Computed values

We ran r2SCAN+rVV10 on Fm-3m Pt(110) on C2/c VS4(11-1) and found that its shortest nearest-neighbor distance across the interface is 2.19 Å and its potential step due to the interface dipole is 0.68 eV.
When an O interstitial in barium aluminum niobate in Fm-3m (in the growth regime where the defect forms most readily) is calculated with r2SCAN with HSE06 band edges, the E_form (EF at midgap) is 3.38 eV.
When In3Ga2AlP6 in C222 is calculated with r²SCAN, the harmonic average of the effective mass of holes over crystal directions is 0.232 m0.
We ran r²SCAN on Sc2SnO2 in I4/mmm and found that its heat of formation is -2.68 eV/atom.
We ran r²SCAN on AlZn2Cu in Pmmn and found that its CIELAB lightness L* is 88, its a* value is 0.00, its CIELAB b* is -4 and its CIELAB chroma C* is 4.
When Pu3BaCs2O12 in P-1 is calculated with r2SCAN+U, the calculated direct band gap is 1.62 eV and the calculated SOC-corrected band gap is 1.16 eV.
When Ra2BiFeO6 in Fm-3m is calculated with r2SCAN+U, the heat of formation is -2.09 eV/atom.
When AgMgSr in Pnma is calculated with r²SCAN, the heat of formation is -0.23 eV/atom.
We ran r²SCAN on AlFeV2 in I4/mmm and found that its mean-field transition temperature TMF is 1010 K.
When V2AlO4 (001) in I41/amd (top layer a half-occupied layer of V2O4, then Al) is calculated with r²SCAN, the magnetic moment within the atomic spheres of the uppermost V atoms is 0.87 μB.
When NaOH·H2O in P21/c is calculated with r2SCAN+rVV10, the shear modulus is 14 GPa and the Young's modulus is 35 GPa.
When a neutral O vacancy in sarcopside-type nickel(II) phosphate in P21/c (Wyckoff 4e, x = 0.45, y = 0.7, z = 0.83, oxygen-rich growth conditions) is calculated with r2SCAN+U, the total magnetic moment change ΔM is 0.0 μB.
In the lab, undoped GdAlO3 (Pnma) shows an optical gap of 7.08 eV (host exciton energy). We ran HSE on a neutral Al vacancy in gadolinium aluminate in Imma (supercell size: 40 atoms) (remark: doubtful) and found that its calculated largest gap near EF is 4.655 eV, its calculated HOMO-LUMO gap is 0.000 eV, its total spin moment per cell is 53 μB and its maximum local spin moment is 6.854 μB.
When SrTlCl3 in Pnma (carriers: electrons) is calculated with HSE06 with spin-orbit coupling where it matters, at 300 K, the HSE06 electron DOS mass is 2.49 m0.
We ran optB88-vdW on a Cd dopant on a Cu site in ZnCuLa4 in P4/mmm (site fraction 1/4) and found that its density of states within about 0.4 eV of the Fermi energy is 1.296 states/eV per atom.
We ran r²SCAN on the Nb3Zr/a-SiO2 interface (remark: a learned potential made the glass) and found that its effective work function of the metal on the dielectric is 3.661 eV, its metal work function after separation from the dielectric is 3.545 eV and its W_sep (unrelaxed) is 2.402 J/m2.